DFT results

PET-OMAD, anharmonic (SCPH) (on a structure that the potential relaxed and DFT didn't) gives SnBaK2Te4 [No. 121] (temperature: 300) a lowest static phonon frequency in the supercell at 300 K (SCPH, machine-learned potential) of 11 1/cm, a lowest cell-doubling ω_static (SCPH, 300 K, MLIP) of 14 1/cm, a SCPH anharmonicity score at 300 K computed with a machine-learned interatomic potential of 0.28, a vibrational contribution to the free energy at 300 K by SCPH with a machine-learned force field (MLFF) of -76.5 meV atom⁻¹ and an onset temperature of phonon stability (SCPH, ML potential) of 0.0 K.
DFT-LDA predicts that Ba2Pt2I [P63/mmc] has a density ρ of 8.41 g/cm^3 and a DOS at E_F of 0.94 per eV per atom.
DFT (PBEsol) predicts that Sr2OBr2 [No. 65] (remark: without LO-TO splitting) has a highest-frequency Γ mode without LO–TO splitting of 397 1/cm.
r2SCAN meta-GGA predicts that 8H-SiC has a density ρ of 3.22 g/cm^3, a signed distance to the hull of all other phases (positive above) of -297 meV atom⁻¹ and a cohesion energy of 6.44 eV atom⁻¹. Experimentally, SiC (phase not stated) has a density of 3.21 g/cm³ (pore-free). Experimentally, SiC (zincblende, F-43m) has a cohesive energy of 6.37 eV per atom.
DFT (PBEsol) predicts that Co2SrP2 [No. 139] (remark: the magnetic order is undecided) has a magnetization M of 0.14 μB/atom.
r²SCAN with independent particles and G0W0's gap, where absorption reaches 1 per μm gives SnCa3H2 [No. 63] a photon energy at which the absorption coefficient reaches 1 μm⁻¹ of 1.55 eV.
a study of an altermagnet's splitting in HSE06 (with r²SCAN+U's k-mesh correction) gives MgMn2B2O6 [No. 18] (remark: from a coarse k-mesh) a HSE06 mean altermagnetic band splitting of 0.084 eV.
r2SCAN meta-GGA predicts that AgLi4H3 [No. 166] has a smallest principal plasma frequency ħω_p of 0.23 eV, a solar absorptance of a flat surface of 40 % and a ratio of the second-largest to the largest principal plasma energy of 1.
r2SCAN meta-GGA gives spinel V2MgO4 a density ρ of 4.30 g/cm^3. Measurements on it find a density of 4.31 g/cm³ (magnesiocoulsonite).
an independent-particle absorption spectrum (r²SCAN+U, shifted to HSE06's gap) gives Cr3Li5O8 [No. 1] (gap: HSE06, wavelength: 589, thickness: 500) a calculated absorption onset relative to the band gap of 0.00 eV, a difference in optical absorption threshold between polarizations of 0.00 eV, an α(589 nm) of 24.23 per μm, a photovoltaic efficiency limit for an absorber thickness of 500 nm of 26.5 %, a refractive index at a wavelength of 589 nm of 2.52 and a birefringence (λ = 589 nm) of 0.546.
PET-OMat-S (machine-learned potential) predicts that VTiC2 [No. 123] (remark: without LO-TO splitting) has a highest-frequency Γ mode without LO–TO splitting of 672 1/cm.
the study of a defect (r²SCAN, against HSE06's band edges) gives a C substitutional on N (C_N) in Li5SiN3 [No. 12] a ΔH_f of the defect at E_F = E_VBM + E_g/2 in its most favorable growth limit of 1.41 eV.
PET-OMAD-S (machine-learned potential) gives 6H-Ta2Ba4O9 [No. 176] (+2.4% biaxial strain parallel to (0001), zero out-of-plane strain) (remark: without LO-TO splitting) a highest-frequency Γ mode without LO–TO splitting of 748 1/cm.
r2SCAN meta-GGA gives MnCoK2Se4 [No. 21] a density ρ of 4.08 g/cm^3, a cohesion energy of 3.31 eV atom⁻¹ and a DOS at E_F of 0.27 per eV per atom.
LDA+SOC predicts that Al has a calculated energy band gap of 0.00 eV. Experiment gives Al (Fm-3m) a band gap of 0 eV (a metal, no gap).
r²SCAN gives GaP incorporating 40% GaAs and 10^19.24 beryllium atoms per cm³, grown at 1000 °C with anion share 0.65 under a hydrogen pressure of 10^−2 bar and subsequently heat-treated at 500 °C (remark: in holes, at the solubility limit) a base-10 logarithm of the doping limit per cm³ of 20.37.
PET-MAD-S 1.6+D3(BJ) (machine-learned potential) gives AlGaIn2P4 [No. 25] a Hill-averaged shear modulus G_H of 38.23 GPa, a polycrystalline Young's modulus (Hill) of 97.88 GPa, a Poisson's ratio (Hill) of 0.280, an estimated Vickers hardness (empirical correlation) of 5.773 GPa, a polycrystalline longitudinal elastic wave velocity v_l of 5.500 km/s and a polycrystalline transverse sound velocity of 3.040 km/s.
r2SCAN meta-GGA predicts that Li2Tl [Cmcm] has a mean atomic volume of 18.9 Å3/atom.
r²SCAN+D4 predicts that Si2ClF7 [R3m] has a density ρ of 2.08 g/cm^3 and a signed distance to the hull of all other phases (positive above) of 20 meV atom⁻¹.
r²SCAN+rVV10 predicts that LuAgS2 [No. 156] has a mean atomic volume of 22.1 Å3/atom.
SevenNet-0 (machine-learned potential) gives HfTi3CN3 [No. 99] an E_f of -1.61 eV atom⁻¹.
PET-OMat-S+D3(BJ) (machine-learned potential) gives a 2D sheet of GaInSTe (double layer, interlayer rotation 180°, S at the Ga top site) a binding energy per unit area between the two layers of 0.301 J m⁻².
r²SCAN+rVV10 gives tetragonal GaAgS2 a mean atomic volume of 21.2 Å3/atom. Experiment gives it a volume of 21.30 Å³/atom (diffraction).
r²SCAN+rVV10 gives Ge3Se2Br2 [No. 4] a density ρ of 4.87 g/cm^3, a signed distance to the hull of all other phases (positive above) of 52 meV atom⁻¹ and a cohesion energy of 3.26 eV atom⁻¹.
HSE06 hybrid DFT gives BiCaCs [No. 63] a calculated direct gap E_g^dir of 1.72 eV.
HSE06 hybrid DFT gives PbBiTeI3 [P3m1] a calculated energy band gap of 1.81 eV.
PBEsol gives Si: the Si(001) surface with 1 F, 1 Ge and 1 H added, and 1 Si removed, structure 6b2144 an energy relative to the initial configuration of -0.33 eV.
DFT (PBEsol) gives TiSrO3 [No. 160] a mean clamped-ion dielectric constant of 6.235, an isotropically averaged refractive index n(λ → ∞) of 2.497 and an optical anisotropy Δn (n_e − n_o) of -0.018. When TiSrO3 (Pm-3m) is measured, the refractive index is 2.41 (visible light). When TiSrO3 (perovskite, Pm-3m) is measured, the electronic permittivity is 5.2. When TiSrO3 (phase not stated) is measured, the size of the birefringence is 0.0024 (single crystal, fully 18O-substituted, approximate low-temperature maximum, under 1.40 kV/cm along [110], rotating analyzer).
DFT (PBEsol) predicts that ZnSe (-2.4% biaxial strain parallel to (001), zero out-of-plane strain) has a mean nearest-neighbor separation of 2.399 Å, a smallest first-neighbour distance of zinc of 2.399 Å and a distance from Zn to its farthest first-shell neighbor of 2.399 Å.
HSE06 hybrid DFT predicts that ZnCdP2S6 [No. 146] has a calculated energy band gap of 3.12 eV.
DD-r²SCANH with spin-orbit coupling predicts that monoclinic NbAlO4 has a calculated energy band gap of 6.27 eV.
r²SCAN+U gives FeNi4O5 [No. 87] a calculated direct gap E_g^dir of 2.23 eV.